Simulation summary

Crystal  Space group  Case  experiment  Functional  Result
tetragonal WLaSrKO6  P42/nnm, tetragonal  -  -  hybrid DFT (HSE06)  calculated Eg^dir 4.03 eV
rhombohedral NbCsO3  R-3, rhombohedral  -  -  hybrid DFT (HSE06)  calculated Eg^dir 5.38 eV; calculated Eg^SOC 5.29 eV; mass density 4.95 g/cm3; decomposition energy (negative if stable) 46 meV atom⁻¹
monoclinic KSb  P21/c, monoclinic  -  band gap = 0.9 eV  r²SCAN+rVV10  calculated Eg^dir 0.96 eV; calculated Eg^SOC 0.91 eV
monoclinic ZrAg2Rb2Se2S2  C2, monoclinic  -  -  r²SCAN+rVV10  calculated Eg^dir 2.58 eV
monoclinic C6H5N5  Cc, monoclinic  -  -  hybrid DFT (HSE06)  calculated Eg^dir 4.21 eV; calculated Eg^SOC 4.12 eV
monoclinic AsSF  P21/m, monoclinic  -  -  r²SCAN+rVV10  calculated Eg^dir 2.94 eV
monoclinic SrTeS2  C2/c, monoclinic  -  -  r²SCAN+rVV10  calculated Eg^dir 0.96 eV; calculated Eg^SOC 0.91 eV
rhombohedral Ni5Ba6O15  R32, rhombohedral  -  -  r²SCAN+U  calculated Eg^dir 1.46 eV
tetragonal PbTl4Te3  I4/mcm, tetragonal  geometry from r2SCAN plus rVV10 nonlocal correlation  band gap = 0.19 eV (tetragonal, single crystal, ellipsometry / UV-vis diffuse reflectance)  B3LYP  calculated Eg^dir 0.91 eV
Na3TiP3O9N  P1  -  -  hybrid DFT (HSE06)  calculated Eg^dir 3.10 eV
monoclinic Y2BaSi2S8  Cc, monoclinic  -  -  hybrid DFT (HSE06)  calculated Eg^dir 3.84 eV; calculated Eg^SOC 3.83 eV
trigonal VSn2F6  P-3m1, trigonal  -  -  hybrid DFT (HSE06)  calculated Eg^dir 2.20 eV; calculated Eg^SOC 2.18 eV